When B2O3 [P61, #169] is calculated with r²SCAN, the computed VBM–CBM gap is 8.31 eV. As measured, B2O3 (phase not stated) has a band gap of 9.0 eV. We ran GGA-PBE on In2GaP3 [P3m1, #156] and found that its computed VBM–CBM gap is 0.62 eV. We ran AM05 on bct In (at 0.5 GPa) and found that its computed VBM–CBM gap is 0.00 eV. Experiment gives In (I4/mmm) at ambient pressure a band gap of 0 eV (a metal, no gap). When CsCdP [P63/mmc] is calculated with r²SCAN+rVV10, the computed VBM–CBM gap is 0.72 eV. We ran SCAN on MoGeSi [Pmc21, #26] and found that its computed VBM–CBM gap is 0.00 eV. When AgAuS [Cmcm, #63] is calculated with LDA (remark: doubtful: it relaxed to a cell whose proportions differ from the given one's by over 8%), the computed VBM–CBM gap is 0.05 eV. We ran GGA-PBEsol on RbNa2TbCl6 [R3, #146] (remark: 4f levels left out) and found that its computed VBM–CBM gap is 5.28 eV. We ran HSE on PdClF [Pc] and found that its computed VBM–CBM gap is 2.32 eV. When SrRh2SbAs [I4mm, #107] is calculated with r²SCAN, the computed VBM–CBM gap is 0.00 eV. We ran r²SCAN+rVV10 on Os2TlP2 [I4/mmm, #139] and found that its computed VBM–CBM gap is 0.00 eV. We ran r²SCAN on CaCl [P4/nmm] and found that its computed VBM–CBM gap is 0.00 eV. When CsBiMo2O8 [P-3] is calculated with r²SCAN+rVV10, the computed VBM–CBM gap is 3.59 eV. We ran LDA on AsAl3B2N6 [P3m1, #156] (at 3 GPa) and found that its computed VBM–CBM gap is 0.00 eV. We ran r²SCAN on ScAl2GaO6 [R3, #146] and found that its computed VBM–CBM gap is 5.25 eV. When Li2FeNiH6 [Fm-3m] is calculated with r²SCAN, the computed VBM–CBM gap is 0.00 eV. When Bi2MnFeO6 [R3, #146] (-3% biaxial strain in the (0001) plane) is calculated with GGA-PBEsol, the computed VBM–CBM gap is 0.00 eV. We ran r²SCAN on SrMg2Sb2 [P-3m1] (on the lattice of CaMg2Sb2) and found that its computed VBM–CBM gap is 1.03 eV. We ran r²SCAN+rVV10 on LaBi3As4 [Pm-3m, #221] and found that its computed VBM–CBM gap is 0.09 eV. When MgIr2O4 [Fd-3m, #227] (+2% biaxial strain in the (001) plane) is calculated with HSE06@PBE, the computed VBM–CBM gap is 2.54 eV. We ran HSE on P2S [Imm2, #44] and found that its computed VBM–CBM gap is 2.19 eV. When CsYZnTe3 [Cmcm, #63] is calculated with r²SCAN, the computed VBM–CBM gap is 1.81 eV. We ran WC on AuCu3-type YIn3 [Pm-3m, #221] (-3% biaxial strain in the (001) plane) and found that its computed VBM–CBM gap is 0.00 eV. When unstrained YIn3 (Pm-3m) is measured, the band gap is 0 eV (a metal, no gap). We ran r²SCAN on Na2MgF4 [Cmmm, #65] and found that its computed VBM–CBM gap is 7.54 eV. When PdH [Fm-3m, #225] is calculated with r²SCAN+rVV10, the computed VBM–CBM gap is 0.00 eV. As measured, PdH (Fm-3m) has a band gap of 0 eV (a metal, no gap).